compound, space group, system, functional, calculated band gap [eV], observed
BiBr, C2/m, -, r²SCAN+rVV10, 0.85, -
LiPtAl2, #225, with the lattice vectors of LiPtGa2, r²SCAN, 0.00, -
SnCSi2O8, #143, -, HSE06@PBE, 4.46, -
Ga2TeSe, R3m, "sheet, 2 layers", HSE06@PBE, 1.63, "GaTe0.5Se0.5 (alloy, monoclinic, C2/m): band gap = 1.8 eV (nanostructure, photoluminescence)"
Be3HCl5, #9, -, HSE, 7.90, -
Ru2Se3S, #148, -, HSE, 1.23, -
NiSe, -, "sheet, +1% biaxial strain in its plane", GGA-PBE, 0.00, -
Cs2ThF6, P-3m1, -, r²SCAN, 7.41, -
ZrCu2P2, #164, -, HSE, 0.00, -
Ga2SnTeSe2, #156, -, r²SCAN+rVV10, 0.45, -
GaInPSb(11-20), #160, film 8.5 angstroms in thickness, DFT-LDA, 0.91, -
KBiClF7, C2/m, -, HSE, 3.40, -
B1 MgO, -, -1% (001) biaxial strain, GW (G0W0 from PBE), 7.30, unstrained MgO (Fm-3m): band gap = 7.8 eV (direct)
CsScTe3, Cmcm, -, HSE, 0.41, -
MgHgSiTe4, #82, -, r²SCAN, 1.08, -
LiMn2CrO6, #146, -, GGA-PBE, 0.93, -
NaLuF4, I41/amd, -, HSE, 9.04, -
IrO2, #136, -, LAK, 0.00, "band gap = 0 eV (rutile, metallic, no gap)"
Li2ZnSiS4, #31, -, r²SCAN, 3.41, Li2ZnSiS4 (orthorhombic): band gap = 3.9 eV
Ba2CeO4, #55, -, HSE, 4.10, -
TlPaF6, P42/m, -, HSE, 4.42, -
CsTaB2O6, #8, -, DD-r²SCANH with spin-orbit coupling, 6.51, -
LiIr2Be, #225, -, GGA-PBE, 0.00, -
LaInGe, #194, -, GGA-PBE, 0.00, -